Benchmark for zinc-blende InP

### Heat capacity at 300 K
| source | value | notes |
|---|---|---|
| GGA-PBEsol | 45.32 J/(K mol InP) | calculated |
| PET-OMAD-S (machine-learned potential) | 45.26 J/(K mol InP) | calculated |
| r2SCAN+rVV10 | 45.2 J/(K mol InP) | calculated |
| GGA-PBE | 45.68 J/(K mol InP) | calculated |
| r²SCAN | 45.24 J/(K mol InP) | calculated |
| DFT-LDA | 45.12 J/(K mol InP) | calculated |
| expt. | 45.4 J/(mol K) | heat capacity, cubic, 300 K |
| expt. | 45.2 J/(mol K) | heat capacity, zincblende, 298 K |
| expt. | 45.8 J/(mol K) | heat capacity |

### Young's modulus
| source | value | notes |
|---|---|---|
| GGA-PBEsol | 83.41 GPa | calculated |
| DFT-LDA | 87.8 GPa | calculated |
| PET-MAD-S 1.6 (machine-learned potential) | 77.53 GPa | calculated |
| r²SCAN | 88.75 GPa | calculated |
| SevenNet-l3i5 (machine-learned potential) | 94.54 GPa | calculated |
| revTPSS | 78.4 GPa | calculated |
| GGA-PBE | 79.94 GPa | calculated |
| TPSS | 78.81 GPa | calculated |
| r2SCANh | 92 GPa | calculated |
| PET-OMAD-S (machine-learned potential) | 81.32 GPa | calculated |
| r2SCAN0 | 96.9 GPa | calculated |
| HSE06+D3 | 93.1 GPa | calculated |
| PET-MAD-S 1.6+D3(BJ) (machine-learned potential) | 77.42 GPa | calculated |
| PET-OMat-S (machine-learned potential) | 78.45 GPa | calculated |
| expt. | 95 GPa | polycrystal |
| expt. | 93.8 GPa | zincblende, isotropic polycrystal average |
| expt. | 89 GPa | - |
| expt. | 86 GPa | - |

### Lattice constant a
| source | value | notes |
|---|---|---|
| MS2 | 5.905 Å | calculated |
| PBE0 | 5.896 Å | calculated |
| r2SCAN+rVV10 | 5.886 Å | calculated |
| SCAN | 5.892 Å | calculated |
| B3LYP | 5.986 Å | calculated |
| RPBE | 6.017 Å | calculated |
| GGA-PBEsol | 5.878 Å | calculated |
| revTPSS | 5.909 Å | calculated |
| HSE | 5.902 Å | calculated |
| r²SCAN | 5.905 Å | calculated |
| GGA-PBE | 5.959 Å | calculated |
| DFT-LDA | 5.832 Å | calculated |
| AM05 | 5.886 Å | calculated |
| optB88-vdW | 5.95 Å | calculated |
| expt. | 5.86 Å | single crystal, 300 K |
| expt. | 5.869 Å | zincblende, table headed low temperature |
| expt. | 5.87 Å | 300 K |
| expt. | 5.868 Å | 300 K |

### Poisson's ratio
| source | value | notes |
|---|---|---|
| rev-vdW-DF2 | 0.288 | calculated |
| PET-MAD-S 1.6 (machine-learned potential) | 0.299 | calculated |
| PBE0 | 0.281 | calculated |
| GFN1-xTB (tight binding) | 0.332 | calculated |
| GGA-PBEsol | 0.292 | calculated |
| SCAN | 0.282 | calculated |
| Vashishta (force field) | 0.316 | calculated |
| revPBE+D3(BJ) | 0.302 | calculated |
| r²SCAN | 0.282 | calculated |
| optB86b-vdW | 0.291 | calculated |
| DFT-LDA | 0.294 | calculated |
| r2SCAN0 | 0.284 | calculated |
| HSE | 0.28 | calculated |
| r2SCAN+D3(BJ) | 0.284 | calculated |
| expt. | 0.369 | zincblende, 300 K, stress and strain within {111} plane; derived from measured elastic constants, ultrasonic wave velocity |

### Shear modulus
| source | value | notes |
|---|---|---|
| MACE-MPA-0+D3(BJ) (machine-learned potential) | 28.29 GPa | calculated |
| AM05 | 32.89 GPa | calculated |
| optB86b-vdW | 30.6 GPa | calculated |
| rSCAN | 35.05 GPa | calculated |
| r2SCAN+D3(BJ) | 34.71 GPa | calculated |
| RPBE | 30.6 GPa | calculated |
| DFT-LDA | 33.91 GPa | calculated |
| r²SCAN | 34.61 GPa | calculated |
| PET-OMAD-S (machine-learned potential) | 31.61 GPa | calculated |
| GGA-PBE | 31.32 GPa | calculated |
| vdW-DF3-opt2 | 30.7 GPa | calculated |
| revTPSS | 30.3 GPa | calculated |
| vdW-DF2 | 27.3 GPa | calculated |
| PBE0 | 36.2 GPa | calculated |
| expt. | 36.5 GPa | zincblende, isotropic polycrystal average |

### TO phonon
| source | value | notes |
|---|---|---|
| MS2 | 299 cm⁻¹ | calculated |
| BLYP | 267 cm⁻¹ | calculated |
| HSE06+D3 | 315 cm⁻¹ | calculated |
| SCAN | 299 cm⁻¹ | calculated |
| GGA-PBE | 284 cm⁻¹ | calculated |
| optB88-vdW | 286 cm⁻¹ | calculated |
| PET-OMAD, harmonic, on a structure that the potential relaxed and DFT didn't | 295 cm⁻¹ | calculated |
| r²SCAN | 296 cm⁻¹ | calculated |
| GGA-PBEsol | 296 cm⁻¹ | calculated |
| PBEsol, harmonic, on the crystal relaxed again in that | 296 cm⁻¹ | calculated |
| DFT-LDA | 304 cm⁻¹ | calculated |
| HSE | 300 cm⁻¹ | calculated |
| rVV10 | 283 cm⁻¹ | calculated |
| PBE0 | 302 cm⁻¹ | calculated |
| expt. | 37.1 meV, or 299 cm⁻¹ | Raman scattering |
| expt. | 304 cm⁻¹ | 300 K, Raman |
| expt. | 303.3 cm⁻¹ | zincblende, 300 K |
| expt. | 307 cm⁻¹ | zincblende, 298 K |

### Grüneisen parameter at 300 K
| source | value | notes |
|---|---|---|
| r2SCAN+rVV10 | 0.62 | calculated |
| GGA-PBEsol | 0.605 | calculated |
| GGA-PBE | 0.706 | calculated |
| PET-OMAD-S (machine-learned potential) | 0.498 | calculated |
| DFT-LDA | 0.577 | calculated |
| r²SCAN | 0.66 | calculated |
| expt. | 0.6 | high-temperature value, thermal expansion |

### Lattice thermal conductivity at 300 K
| source | value | notes |
|---|---|---|
| GGA-PBEsol | 66.41 W/(m K) | calculated |
| Boltzmann equation in the hybrid HSE06 | 81.64 W/(m K) | calculated |
| PET-OMat-S+D3(BJ) (machine-learned potential) | 66.26 W/(m K) | calculated |
| r²SCAN | 77.74 W/(m K) | calculated |
| Slack's formula on r2SCAN's elastic constants | 13.6 W/(m K) | calculated |
| Boltzmann equation in r2SCAN+rVV10 | 70.79 W/(m K) | calculated |
| PET-MAD-S 1.6 (machine-learned potential) | 73.31 W/(m K) | calculated |
| r2SCAN+rVV10 | 72 W/(m K) | calculated |
| Boltzmann equation in the hybrid HSE06, by the Boltzmann equation in HSE06 | 81.54 W/(m K) | calculated |
| Boltzmann equation in r2SCAN | 74.32 W/(m K) | calculated |
| PET-OMAD-S (machine-learned potential) | 60.96 W/(m K) | calculated |
| PET-MAD-S 1.6+D3(BJ) (machine-learned potential) | 70.53 W/(m K) | calculated |
| PET-OMat-S (machine-learned potential) | 64.35 W/(m K) | calculated |
| PET-OMAD-S+D3(BJ) (machine-learned potential) | 58.36 W/(m K) | calculated |
| expt. | 70 W/(m K) | thermal conductivity, zincblende, 298 K |
| expt. | 68 W/(m K) | thermal conductivity, 300 K, handbook value |
| expt. | 67 W/(m K) | thermal conductivity, 298 K |
| expt. | 66 W/(m K) | thermal conductivity, single crystal |

### Debye temperature
| source | value | notes |
|---|---|---|
| AM05 | 296.4 K | calculated |
| revPBE+D3 | 283 K | calculated |
| rVV10 | 281 K | calculated |
| DFT-LDA | 300.4 K | calculated |
| revTPSS | 283 K | calculated |
| r²SCAN | 305.3 K | calculated |
| GGA-PBE | 291.1 K | calculated |
| PBE0 | 311 K | calculated |
| HSE | 310 K | calculated |
| PET-OMAD-S+D3(BJ) (machine-learned potential) | 288.6 K | calculated |
| GGA-PBEsol | 294 K | calculated |
| PET-MAD-S 1.6+D3(BJ) (machine-learned potential) | 282.3 K | calculated |
| revPBE | 287 K | calculated |
| r2SCAN+D3(BJ) | 304.9 K | calculated |
| expt. | 420 K | - |
| expt. | 322 K | calorimetric, low-temperature specific heat |
| expt. | 425 K | quoted as acoustic-phonon Debye temperature, approximate |

### Electron mobility at 300 K
| source | value | notes |
|---|---|---|
| PBEsol on HSE06 bands+SOC | 3680 cm²/(V s) | calculated |
| expt. | 4600 cm²/(V s) | sphalerite, 298 K |
| expt. | 4500 cm²/(V s) | zincblende, 300 K |